DFT results

| formula | symmetry | system | functional | remark | calculated E_g [eV] | measured |
|---|---|---|---|---|---|---|
| Cs5TlTe2S | Amm2 | - | HSE06 | - | 2.22 | - |
| rhombohedral lanthanum lutetium oxide | R3̄ | - | r2SCANh | - | 5.19 | LaLuO3 (Pnma): optical gap = 5.6 eV (at an unstated temperature, on a single crystal) |
| rhombohedral DyKO₂ | R3̄m | - | HSE06 | 4f levels left out | 5.53 | - |
| NaTl2LuF6 | Fm-3m | - | DD-RSH-CAM with spin-orbit coupling | - | 7.48 | - |
| rock-salt magnesium sulphide | - | -3% uniaxial strain along [110] | HSE06@PBE | - | 3.75 | - |
| hexagonal lead dichloride | P6̄2m | - | DD-RSH-CAM with spin-orbit coupling | - | 3.90 | PbCl2 (orthorhombic, Pnma): band gap = 4.88 eV (298 K) |
| tetragonal KLi₂PS₄ | I4̄2m | - | DD-r2SCANH | - | 4.45 | - |
| Te4O9 | R-3 | - | r2SCAN+rVV10 | - | 2.81 | - |